- K3Ba2PaO6 (space group C2/m): r2SCAN field gradient Vzz (Ba) 17.7 ×10²¹ V/m², field gradient's asymmetry (Ba) 0.12, quadrupole coupling size (Ba) 101 MHz, highest NQR line (Ba) 50.6 MHz, field gradient Vzz (Pa) 18.6 ×10²¹ V/m², field gradient's asymmetry (Pa) 0.15
- SrVMoO6 (space group #1): r²SCAN+U bulk modulus 96 GPa
- Ni2PtP (space group #63): r2SCAN elastic constant (C44) 55.3 GPa, elastic constant (C55) 95.4 GPa, elastic constant (C66) 83.7 GPa
- K2LiAlP2 (space group #72), Al-on-Li antisite (Al_Li): r²SCAN with HSE06 band edges zero phonon line (hole capture at charge +1) 1.86 eV, relaxation energy (hole capture at charge +1) 0.26 eV, mean phonon energy (hole capture at charge +1) 34 meV, lower bound on the Huang Rhys factor (hole capture at charge +1) 7.7, classical barrier to nonradiative capture (hole capture at charge +1) 2.43 eV, emission peak if radiative (hole capture at charge +1) 1.60 eV
- A15 Nb3Pt, -2% isotropic strain within the (110) plane: r²SCAN+SOC density of states within about 0.2 eV of the Fermi level 1.177 states/eV per atom, energy relative to the unstrained cell 15.31 meV/atom, mean in-plane stress, positive in tension -7.374 GPa
- Ba3Au2Zn4 (space group #12): r2SCAN colour CIELAB (L*) 84, colour CIELAB (a*) -4, colour CIELAB (b*) 8, colour CIELAB (C*) 9
- Ra2AgBr6 (space group P21/c): r²SCAN+rVV10 energy above hull 13 meV/atom, cohesive energy 3.48 eV/atom, density 5.64 g/cm³, formation energy with spin-orbit coupling -1.759 eV/atom
- MgCu2-type ZrFe2: r2SCAN volume 14.9 Å³ per atom; vs expt.: volume 14.83 Å³/atom (diffraction)